Q: What does HSE give for Ba3Pb2(BO3)3Cl (C2221)?
A: The electronic dielectric constant is 3.43, the index of refraction (n) is 1.85, the birefringence is 0.018, the reflectance R (hν < Eg) is 0.089 and the clamped-ion polarisability is 32.1 Å³ per formula unit.

Task: estimate the HSE result for InTaO4 (Cmmm).
Answer: electronic dielectric constant 4.30, index of refraction (n) 2.07, birefringence 0.272, reflectance R (hν < Eg) 0.122 and clamped-ion polarisability 9.27 Å³ per formula unit

Q: What does r²SCAN give for Cu2MgGeSe4 (I-42m)?
A: The electronic dielectric constant is 9.51, the ε_ionic is 2.06, the index of refraction (n) is 3.08, the birefringence is 0.239, the reflectance R (hν < Eg) is 0.260 and the clamped-ion polarisability is 31.9 Å³ per formula unit.

Q: What does r²SCAN give for SrAl2C2 (P-3m1)?
A: The electronic dielectric constant is 8.66, the ε_ionic is 10.7, the index of refraction (n) is 2.94, the birefringence is 0.183, the reflectance R (hν < Eg) is 0.243 and the clamped-ion polarisability is 12.1 Å³ per formula unit.

Q: What does HSE give for MgZnSnO4 (Imma)?
A: The electronic dielectric constant is 3.48, the index of refraction (n) is 1.86, the birefringence is 0.072, the reflectance R (hν < Eg) is 0.091 and the clamped-ion polarisability is 8.66 Å³ per formula unit.

Task: estimate the HSE result for pyrochlore Hg2Ni2SF6.
Answer: electronic dielectric constant 3.38, index of refraction (n) 1.84, birefringence 0.000, reflectance R (hν < Eg) 0.087 and clamped-ion polarisability 16.3 Å³ per formula unit

Q: What does HSE give for SrZrO3 (Cmcm)?
A: The electronic dielectric constant is 4.01, the lowest Γ-point optical vibrational wavenumber is -82 cm-1 and the highest optical phonon frequency for q → 0 including the nonanalytic term is 810 cm-1.

Q: What does r2SCANh give for TaSbO4 (Pnna)?
A: The electronic dielectric constant is 4.99, the lowest Γ-point optical vibrational wavenumber is -36 cm-1 and the highest optical phonon frequency for q → 0 including the nonanalytic term is 956 cm-1.

Task: estimate the r²SCAN result for BaH2TeO2F4 (Pmn21).
Answer: electronic dielectric constant 2.68, ε_ionic 7.69, index of refraction (n) 1.64, birefringence 0.065, reflectance R (hν < Eg) 0.058 and clamped-ion polarisability 11.7 Å³ per formula unit

Task: estimate the HSE result for La7ScAl8O24 (Pm-3m).
Answer: electronic dielectric constant 4.32, index of refraction (n) 2.08, birefringence 0.000, reflectance R (hν < Eg) 0.123 and clamped-ion polarisability 53.6 Å³ per formula unit

Q: What does HSE give for PdO2 (P-3m1)?
A: The electronic dielectric constant is 8.86, the index of refraction (n) is 2.98, the birefringence is 1.426, the reflectance R (hν < Eg) is 0.247 and the clamped-ion polarisability is 5.76 Å³ per formula unit.

Task: estimate the r2SCAN and HSE06 result for Ca2V2O7(O2) (C2/c).
Answer: electronic dielectric constant 2.95, ε_ionic 4.39, index of refraction (n) 1.72, birefringence 0.132, reflectance R (hν < Eg) 0.070 and clamped-ion polarisability 18.4 Å³ per formula unit

Task: estimate the r2SCAN and HSE06 result for NaMnSb (P4/nmm).
Answer: electronic dielectric constant 8.44, ε_ionic 4.01, index of refraction (n) 2.91, birefringence 0.387, reflectance R (hν < Eg) 0.238 and clamped-ion polarisability 12.6 Å³ per formula unit

Q: What does HSE give for Na3Y(BO3)2 (P21/c)?
A: The electronic dielectric constant is 2.56, the index of refraction (n) is 1.60, the birefringence is 0.029, the reflectance R (hν < Eg) is 0.053 and the clamped-ion polarisability is 11.8 Å³ per formula unit.

Q: What does r2SCAN+rVV10 and HSE06 give for CuSn(NH3)2(OH)6 (P-1)?
A: The electronic dielectric constant is 2.80, the ε_ionic is 3.53, the index of refraction (n) is 1.67, the birefringence is 0.070, the reflectance R (hν < Eg) is 0.064 and the clamped-ion polarisability is 14.9 Å³ per formula unit.

Q: What does r²SCAN give for Sr2Ca2P2O (I4/mmm)?
A: The electronic dielectric constant is 6.38, the ε_ionic is 13.1, the index of refraction (n) is 2.53, the birefringence is 0.093, the reflectance R (hν < Eg) is 0.187 and the clamped-ion polarisability is 25.2 Å³ per formula unit.

Task: estimate the r²SCAN result for LiAlSi4O10 (P2/c).
Answer: electronic dielectric constant 2.27, ε_ionic 2.06, index of refraction (n) 1.51, birefringence 0.011, reflectance R (hν < Eg) 0.041 and clamped-ion polarisability 15.2 Å³ per formula unit
Measurements on LiAlSi4O10 (P2/c) find a refractive index of 1.51 (petalite, at 589 nm, birefringent). Measurements on LiAlSi4O10 (petalite) find a size of the birefringence of 0.014 (at 589 nm).

Q: What does HSE give for Bi2IrO6 (Pc)?
A: The electronic dielectric constant is 12.7, the index of refraction (n) is 3.56, the birefringence is 0.412, the reflectance R (hν < Eg) is 0.315 and the clamped-ion polarisability is 22.2 Å³ per formula unit.

Q: What does HSE give for GaAl3O6 (R-3)?
A: The electronic dielectric constant is 3.23, the index of refraction (n) is 1.80, the birefringence is 0.013, the reflectance R (hν < Eg) is 0.081 and the clamped-ion polarisability is 8.95 Å³ per formula unit.

Task: estimate the HSE result for Sb2Te3 (P-3m1).
Answer: electronic dielectric constant 27.1, index of refraction (n) 5.20, birefringence 1.682, reflectance R (hν < Eg) 0.459 and clamped-ion polarisability 35.7 Å³ per formula unit
Experimentally, Sb2Te3 (R-3m) has an electronic permittivity of 51 (in the basal plane, 300 K, infrared reflectance). Experimentally, Sb2Te3 (trigonal, R-3m) has a refractive index of 9.

Task: estimate the HSE result for Na2PdSe2 (Cmc21).
Answer: electronic dielectric constant 6.64, index of refraction (n) 2.58, birefringence 1.012, reflectance R (hν < Eg) 0.194 and clamped-ion polarisability 17.5 Å³ per formula unit

Q: What does HSE give for SrTb2O4 (Pnma)?
A: The electronic dielectric constant is 3.75, the index of refraction (n) is 1.94, the birefringence is 0.048, the reflectance R (hν < Eg) is 0.102 and the clamped-ion polarisability is 11.8 Å³ per formula unit.

Q: What does HSE give for Ba3S4I2 (C2/c)?
A: The electronic dielectric constant is 4.30, the index of refraction (n) is 2.07, the birefringence is 0.093, the reflectance R (hν < Eg) is 0.122 and the clamped-ion polarisability is 37.1 Å³ per formula unit.

Task: estimate the r2SCAN and r2SCAN+rVV10 result for rock-salt NaBr (Fm-3m).
Answer: electronic dielectric constant 2.75, ε_ionic 2.94, index of refraction (n) 1.66, birefringence 0.000, reflectance R (hν < Eg) 0.061 and clamped-ion polarisability 4.50 Å³ per formula unit
Experimentally, it has an electronic permittivity of 2.62 (NaCl type) and a refractive index of 1.6412 (at 589.3 nm).

Task: estimate the r²SCAN result for NaZnPO4 (P21/c).
Answer: electronic dielectric constant 2.41, ε_ionic 2.95, index of refraction (n) 1.55, birefringence 0.010, reflectance R (hν < Eg) 0.047 and clamped-ion polarisability 7.27 Å³ per formula unit

Task: estimate the r²SCAN result for MgGa2S4 (C2/c).
Answer: electronic dielectric constant 5.15, ε_ionic 4.13, index of refraction (n) 2.27, birefringence 0.078, reflectance R (hν < Eg) 0.151 and clamped-ion polarisability 20.4 Å³ per formula unit

Task: estimate the HSE result for claudetite (As2O3) (P21/c).
Answer: electronic dielectric constant 3.67, index of refraction (n) 1.92, birefringence 0.117, reflectance R (hν < Eg) 0.099 and clamped-ion polarisability 8.61 Å³ per formula unit
In the lab, it shows a refractive index of 1.92 (claudetite) and a size of the birefringence of 0.14 (claudetite, greatest minus least index).

Task: estimate the HSE result for AgRuSbO6 (C2/c).
Answer: electronic dielectric constant 7.11, index of refraction (n) 2.67, birefringence 0.526, reflectance R (hν < Eg) 0.207 and clamped-ion polarisability 18.0 Å³ per formula unit

Task: estimate the r2SCAN and r2SCAN+rVV10 result for Re2O5(SO4)2 (Pba2).
Answer: electronic dielectric constant 3.21, ε_ionic 5.42, index of refraction (n) 1.79, birefringence 0.189, reflectance R (hν < Eg) 0.080 and clamped-ion polarisability 23.9 Å³ per formula unit

Task: estimate the r2SCAN and r2SCAN+rVV10 result for AlCl3 (C2/m).
Answer: electronic dielectric constant 2.98, ε_ionic 2.44, index of refraction (n) 1.73, birefringence 0.097, reflectance R (hν < Eg) 0.071 and clamped-ion polarisability 8.39 Å³ per formula unit
In experiments on it, the refractive index is 1.56 (at 589 nm).

Q: What does r²SCAN give for BaGeB2Se6 (P1)?
A: The electronic dielectric constant is 6.81, the ε_ionic is 4.85, the index of refraction (n) is 2.61, the birefringence is 0.180, the reflectance R (hν < Eg) is 0.199 and the clamped-ion polarisability is 36.8 Å³ per formula unit.

Q: What does HSE give for NaPTeO5 (P-1)?
A: The electronic dielectric constant is 3.16, the index of refraction (n) is 1.78, the birefringence is 0.254, the reflectance R (hν < Eg) is 0.078 and the clamped-ion polarisability is 10.6 Å³ per formula unit.